Computed values

In the lab, GaAsO4 (P3121) shows a volume of 13.61 Å³/atom (173 K, diffraction). GaAsO4 (gallium orthoarsenate) in I-4 was studied in HSE06 hybrid DFT, where its average volume per atom equals 16.8 Å3/atom.
Within r2SCAN meta-GGA, LaNiGeH in P4/nmm is found to have an average volume per atom of 16.5 Å3/atom.
RuZn6 in Fm-3m was studied in r2SCAN meta-GGA, where its average volume per atom equals 14.9 Å3/atom.
Within PET-OMAD-S (machine-learned potential), NaTl-type LiCd is found to have an average volume per atom of 18.0 Å3/atom.
Cs2VO3F in Cm was studied in r2SCAN+rVV10, where its average volume per atom equals 21.0 Å3/atom.
Within r2SCANh, ordered Hf0.75Ti0.25O2 in Fmm2 is found to have an average volume per atom of 10.8 Å3/atom.
LiBaVO4 in Cc was studied in r2SCAN meta-GGA, where its average volume per atom equals 15.1 Å3/atom.
ReCo3P2 in Pmn21 was studied in r2SCAN meta-GGA, where its average volume per atom equals 11.2 Å3/atom.
GeSi7 in R3m was studied in DFT (PBE), where its average volume per atom equals 20.8 Å3/atom.
MgMn6Sn3Ge3 in P-6m2 was studied in PET-OMat-S (machine-learned potential), where its average volume per atom equals 16.1 Å3/atom.
Within r2SCAN meta-GGA, SrPdH2 in P42/mmc is found to have an average volume per atom of 13.7 Å3/atom.
Within r2SCAN meta-GGA, ThIr2BeSi in I4mm is found to have an average volume per atom of 16.5 Å3/atom.
Within DFT (PBEsol), GaBPSb in P3m1 (+3% (0001) biaxial strain) is found to have an average volume per atom of 20.0 Å3/atom.
Within r2SCAN+rVV10, ZnNb2S4 in Pmc21 is found to have an average volume per atom of 18.6 Å3/atom.
HfTaTi2N4 in I-4m2 was studied in DFT (PBEsol), where its average volume per atom equals 10.2 Å3/atom.
Al8C3Si2Ge in Cm was studied in DFT-LDA, where its average volume per atom equals 15.2 Å3/atom.
AuCu2In in P3m1 was studied in rVV10, where its average volume per atom equals 17.2 Å3/atom.
Within r2SCAN+rVV10, Rb6Po2S in P-62m is found to have an average volume per atom of 42.6 Å3/atom.
LiV8O16 in P1 was studied in r2SCAN+U, where its average volume per atom equals 9.6 Å3/atom.
Mg3Al6Pb2C5 in P-3m1 was studied in r2SCAN+rVV10, where its average volume per atom equals 14.4 Å3/atom.
Within DFT (PBE), Ta2RhB2 in P4/mbm (NM calculation) is found to have an average volume per atom of 12.0 Å3/atom.
Sr2ThTiO6 in P21/c was studied in r2SCAN meta-GGA, where its average volume per atom equals 14.4 Å3/atom.
In the lab, Mn2O3 (Ia-3) shows a volume of 10.48 Å³/atom (diffraction). Mn2O3 (dimanganese trioxide) in Pbcn was studied in r2SCAN+rVV10, where its average volume per atom equals 9.8 Å3/atom.
YGaN2 in P-4m2 was studied in r2SCAN meta-GGA, where its average volume per atom equals 14.7 Å3/atom.